Computed values

1. LaP3O9 [C2221]: DFT-r2SCAN (remark: without LO-TO splitting) highest optical phonon frequency at Γ 1267 1/cm
2. FeCoP [F-43m]: DFT-r2SCAN calculated density 6.39 g/cm^3, energy above the convex hull of competing phases 143 meV atom⁻¹, E_coh 4.55 eV per atom, total DOS at the Fermi energy 0.25 per eV per atom
3. antiperovskite Li3OBr [Pm-3m]: r2SCAN+rVV10 volume per atom 12.2 Å^3/atom [expt.: volume 13.35 Å³/atom (diffraction)]
4. B2 CsCl: DFT-r2SCAN VRH Poisson's ratio 0.251, polycrystalline longitudinal elastic wave velocity vl 2.921 km/s, isotropic aggregate VS 1.684 km/s, elastic Debye temperature θD 169.4 K [expt.: Poisson's ratio 0.27 (cubic, 293 K, polycrystal average from single-crystal data), longitudinal speed of sound 2.839 km/s (CsCl structure, polycrystal, derived from elastic constants and density, VRH average), transverse speed of sound 1.594 km/s (CsCl type, 286 K, Hill average from single-crystal constants, ultrasonic pulse), Debye temperature 159 K (CsCl structure, 298 K, from elastic constants)]
5. K2PdP2 [Cmcm]: DFT-r2SCAN calculated density 3.10 g/cm^3, E_coh 3.15 eV per atom [expt.: density 3.142 g/cm³ (K2PdAs2 type, X-ray)]
6. Au4BiPb [F-43m]: revPBE (remark: doubtful: it includes the strain energy of another functional's geometry) mixing enthalpy with respect to Fd-3m Au2Pb and Fd-3m Au2Bi -6.166 meV atom⁻¹
7. GeSi3 [P3m1], +1.6% isotropic strain within the (0001) plane: DFT-PBEsol a-axis lattice constant 3.933 Å, c lattice constant 6.360 Å, calculated density 3.057 g/cm^3, mean nearest-neighbour distance 2.386 Å, minimum first-shell distance around Si 2.371 Å, largest Si–ligand distance in the first coordination shell 2.424 Å
8. Zn2P2Se6 [P-31m]: rev-vdW-DF2 exfoliation energy (E_exf) 17.7 meV/Å²
9. GeSiO4 [I-4]: DFT-HSE06 volume per atom 15.8 Å^3/atom
10. GaSeBr [Pmn21]: r2SCAN+rVV10 calculated density 4.63 g/cm^3, energy above the convex hull of competing phases -38 meV atom⁻¹, E_coh 3.23 eV per atom [expt.: GaSeBr (phase not stated): density 3.96 g/cm³]
11. InAl2N3 [I-4m2], biaxially strained by -4.5% in the (001) plane, cell otherwise fixed: PET-OMat-S (machine-learned potential) total energy per atom referenced to zero strain 62.12 meV atom⁻¹, average of the two in-plane principal stresses (tension taken as positive) -19.86 GPa
12. SmZnTl [P63/mmc]: DFT-r2SCAN E_form -0.44 eV per atom
13. ZnNiGe2O6 [C2/c]: r2SCAN+U net spin moment 0.00 Bohr magnetons per atom
14. SrBiCuTe3 [Cmcm]: r2SCAN+rVV10 calculated density 6.84 g/cm^3, E_coh 3.44 eV per atom
15. KSn2S4 [R-3m]: r2SCAN+rVV10 E_form -0.74 eV per atom
16. pyrite FeS2 [Pa-3], at 10 GPa: DFT-PBEsol theoretical band-gap energy 0.25 eV